Within DFT (r2SCAN), trigonal bismuth fluoride is found to have an electron mass (in the ab plane) of 1.8 m_e and an electron mass (along c) of 5.4 m_e.

tetragonal zinc(II) sulfide (P4_2/mnm, #136) was studied in BEEF-vdW, where its volume equals 21.6 Å³ per atom. In experiments on ZnS (P63mc), the volume is 19.81 Å³/atom (diffraction).

Within DFT (r2SCAN), Au2RuO3 (P21/c) is found to have a net moment of 0.00 μB per atom.

Within r2SCAN+rVV10, La6Sb3As2Te (C2/m) is found to have a mean Bader basin volume (La) of 24.0 Å³, a mean Bader basin volume (Sb) of 43.8 Å³, a mean Bader basin volume (As) of 37.8 Å³ and a mean Bader basin volume (Te) of 42.0 Å³.